Formula & Symmetry & System & observed & Method & Result \\
\hline
LaGa$_{2}$ intermetallic & P6/mmm & - & - & r2SCAN meta-GGA & density 6.44 g/cm³; cohesive energy 4.02 eV/atom; states at Fermi level 0.45 per eV per atom \\
SrPbBi intermetallic & P6$_{3}$/mmc & - & - & r2SCAN, from the optical spectrum & plasma energy of the free electrons 5.27 eV \\
δ-Al$_{3}$Ni$_{2}$ & - & - & - & DFT (PBEsol) & resistivity from phonons at 300 K (in the basal plane) 4.660 μΩ cm; resistivity from phonons at 300 K (along c) 6.562 μΩ cm; electron-phonon coupling constant λ 0.136; electrons' mean free path at 300 K 28.55 nm \\
Sc3MoIr2Si3 & Amm2 & - & - & r2SCAN meta-GGA & density 8.10 g/cm³; energy above competing phases 81 meV/atom; cohesive energy 6.06 eV/atom; states at Fermi level 0.47 per eV per atom \\
γ-TiAl & P4/mmm & - & TiAl (phase not stated): resistivity 48.5 μΩ cm (fused sample) & DFT (PBEsol) & lowest optical phonon at the zone centre (negative if imaginary) 271.6 cm⁻¹; resistivity from phonons at 300 K (in the basal plane) 16.65 μΩ cm; resistivity from phonons at 300 K (along c) 30.89 μΩ cm; electron-phonon coupling constant λ 0.435; electrons' mean free path at 300 K 5.133 nm \\
lithium bismuth antimonide Li$_{6}$BiSb & Pmmn & superlattice with 2/2 periodicity & - & MACE-MPA-0 (machine-learned potential) & formation energy -0.59 eV/atom \\
potassium europium magnesium germanide KEu$_{2}$Mg$_{4}$Ge$_{4}$ & Immm & - & - & r2SCAN meta-GGA & density 4.59 g/cm³; energy above competing phases 39 meV/atom; cohesive energy 2.98 eV/atom; states at Fermi level 0.41 per eV per atom \\
orthorhombic CsRuO3 & Pbcm, #57 & - & - & r2SCAN meta-GGA & density 4.61 g/cm³; cohesive energy 4.24 eV/atom \\
TiAg intermetallic & P4/nmm & - & formation enthalpy -3.199 kJ/mol (powder, direct synthesis calorimetry) & r2SCAN meta-GGA & formation energy -0.04 eV/atom \\
β-Sn & I4$_{1}$/amd & under an applied pressure of 2 GPa & - & DFT (PBEsol) & resistivity times mean free path, ρλ (in the basal plane) 7.658 10⁻¹⁶ Ω m²; resistivity times mean free path, ρλ (along c) 9.034 10⁻¹⁶ Ω m² \\
cadmium mercury selenide CdHgSe$_{2}$ & P$\bar{4}$m2 & under an applied pressure of 1 GPa & - & DFT (PBEsol) & volume 28.6 Å³/atom \\
LiCu$_{4}$In intermetallic & F$\bar{4}$3m & - & - & r2SCAN meta-GGA & density 7.50 g/cm³; energy above competing phases 24 meV/atom; cohesive energy 3.36 eV/atom; states at Fermi level 0.39 per eV per atom \\
Sr$_{2}$PdGe$_{2}$O$_{7}$ & C2/c & - & - & r2SCAN meta-GGA & density 5.19 g/cm³; energy above competing phases 40 meV/atom; cohesive energy 5.10 eV/atom \\
lithium nitride Li$_{2}$N & Fm$\bar{3}$m & - & - & r2SCAN meta-GGA & magnetic moment 0.33 μB/atom \\
gallium aluminum nitride Ga$_{3}$Al$_{5}$N$_{8}$ & P3m1 & - & - & DFT (PBEsol) & lattice constant a 3.138 Å; lattice constant c 20.27 Å \\
LuAlF6 & I4/m & - & - & r2SCAN meta-GGA & formation energy -4.10 eV/atom \\